C11H18O3S2 (C2) by r²SCAN+rVV10 => calculated bandgap 3.09 eV
ZnMgLi₂As₂ (P4̄m2, no. 115) by DFT (r2SCAN) => calculated bandgap 1.58 eV
ZrPdGa (P63/mmc) by DFT (r2SCAN) => calculated bandgap 0.00 eV
TlSbF₄ (P2₁/c, no. 14) by hybrid DFT (HSE06) => calculated bandgap 5.20 eV
C14H12F2N4S2 (P-1) by hybrid DFT (HSE06) => calculated bandgap 3.81 eV
Y3InO6 (Cmc21) by hybrid DFT (HSE06) => calculated bandgap 4.04 eV; vs experimental value: Y1.5In0.5O3 (alloy, Ia-3): band gap 4.7 eV (film, UV-vis transmission)
Cs2Tl3Cl5 (C2/m), (100) surface, 13.3 Å film by HISS => calculated bandgap 4.31 eV
NiO2 (P63mc) by HISS => calculated bandgap 3.07 eV
ordered Cd₀.₇₅Mg₀.₂₅O (Pmmm, no. 47) by r²SCAN+D4 => calculated bandgap 0.43 eV
paradamite (Zn₂AsO₅H) by hybrid DFT (HSE06) => calculated bandgap 4.52 eV
ordered Ga₀.₅Al₀.₅N (P4/mmm, no. 123), biaxial ε_∥ = +1%, (100) plane by hybrid DFT (HSE06) => calculated bandgap 2.40 eV
NaC₂S₂ (C2/m, no. 12) by DFT (PBEsol) => calculated bandgap 1.22 eV
α2-AlTi₃ by DFT (r2SCAN) => calculated bandgap 0.00 eV; vs experimental value: band gap 0 eV (metallic, no gap)
Pt₄Sr₅ (C2/m, no. 12) by DFT (r2SCAN) => calculated bandgap 0.00 eV
C12H19NO6 (P21) by hybrid DFT (HSE06) => calculated bandgap 5.09 eV
PdAg₂K₃F₉ (P3̄m1, no. 164) by hybrid DFT (HSE06) => calculated bandgap 0.50 eV